{"compound": "SrCu₂SiSe₄", "space_group": "I222, orthorhombic", "method": "HSE06 with independent particles", "HSE06 high-frequency dielectric constant in the independent-particle approximation": 6.22, "linear absorption coefficient at a wavelength of 248 nm from HSE06 hybrid-functional bands [per μm]": 72.56}
{"compound": "BaMg₂Si₂O₇", "space_group": "C2/c, monoclinic", "system": "+1.5% biaxial strain in the (001) plane", "method": "rigid-ion Morse (force field)", "volume [Å3/atom]": 13.6, "experiment": "unstrained BaMg2Si2O7 (C2/c): volume = 13.19 Å³/atom (diffraction)"}
{"compound": "CrRu₂Rh₆", "space_group": "C2/m, monoclinic", "system": "+2.4% biaxial strain in the (001) plane", "method": "MS-PBEl", "density of states N(E) averaged over approximately EF ± 0.2 eV [states/eV per atom]": 1.109}
{"compound": "LaV₃SiBi", "space_group": "Pmmn, orthorhombic", "method": "r2SCAN", "D_calc [g/cm^3]": 7.04, "E_compound − E_competing phases [meV/atom]": 87, "cohesive energy per atom [eV atom⁻¹]": 4.84, "total DOS at the Fermi energy [per eV per atom]": 0.52}
{"compound": "(103) AgCuCdSiS₄ surface", "space_group": "I-4, tetragonal", "system": "outermost layer Ag, subsurface S, from the bulk band edges", "method": "r2SCAN", "E_vac − E_VBM [eV]": 5.43}
{"compound": "Zr₃Pd₃Zn₂", "space_group": "P6₃/mcm, hexagonal", "method": "r2SCAN", "volume-specific absorption cross-section σ_abs/V of a small sphere in H₂O (400–700 nm) [μm²/μm³]": 16, "volume-specific absorption cross-section σ_abs/V of a small sphere in H₂O (700–1350 nm) [μm²/μm³]": 4.9}
{"compound": "Tl₂PbZrS₄", "space_group": "C2/c, monoclinic", "method": "r2SCAN", "r2SCAN-calculated gap in the absence of spin-orbit effects [eV]": 1.16}
{"compound": "Li3LaBi2S6", "space_group": "C2/m", "method": "r²SCAN shifted to the HSE06 gap", "refractive index at 589 nm normal to the ab plane": 2.92, "refractive index for 589 nm light polarised parallel to the a-axis": 3.05, "nb(589 nm)": 3.09}